Calculated properties

La2Sc3Ga2N7 [I4mm] was studied in r²SCAN, where its volume equals 13.3 Å³/atom.
Experiment gives SnSe (Pnma) a smallest direct gap of 1.06 eV (orthorhombic layered, single crystal, 300 K, spectroscopic ellipsometry) and a band gap of 0.9 eV (orthorhombic). Within HSE06, orthorhombic SnSe [Pnma] is found to have a calculated least direct gap of 1.52 eV and a calculated band gap with spin-orbit coupling of 1.16 eV.
Within r²SCAN, La3PtSi2 [Pnma] is found to have a states at the Fermi level per eV per atom of its element (La 5d) of 0.56, a states at the Fermi level per eV per atom of its element (La 4f) of 0.053, a states at the Fermi level per eV per atom of its element (Pt 5d) of 0.11 and a states at the Fermi level per eV per atom of its element (Si 3p) of 0.22.
Sc3HfSb4 [Cmmm] was studied in r2SCAN+rVV10, where its permittivity at 633 nm (ε1) equals 10 and its permittivity at 633 nm (ε2) equals 14.
Within Boltzmann equation in r2SCAN, V2CrMnSi [P212121] is found to have a share of the lattice thermal conductivity that is tunnelling between modes at 300 K by the Boltzmann equation in r2SCAN of 5.00 % and a mean width of the phonons, as a share of their frequency, at 300 K by the Boltzmann equation in r2SCAN of 0.90 %.
amorphous Al62Nb38 oxide was studied in r2SCAN+rVV10 (remark: a learned potential made the glass), where its density equals 3.910 g/cm³, its Young's modulus equals 121.110 GPa, its mean coordination of the cations equals 5.044, its mean bond length equals 1.890 Å and its formation energy equals -3.040 eV/atom.
Sc2S2BrCl [Pmm2] was studied in r2SCAN+rVV10, where its exfoliation energy equals 14.0 meV/Å², its exfoliation energy equals 44 meV/atom, its layer step in vacuum level equals 0.05 eV and its layer thickness between outermost nuclei equals 5.66 Å.
CI2Se4 [Pna21] (at a pressure of 4 GPa) was studied in r2SCAN+rVV10, where its calculated smallest direct gap equals 1.473 eV.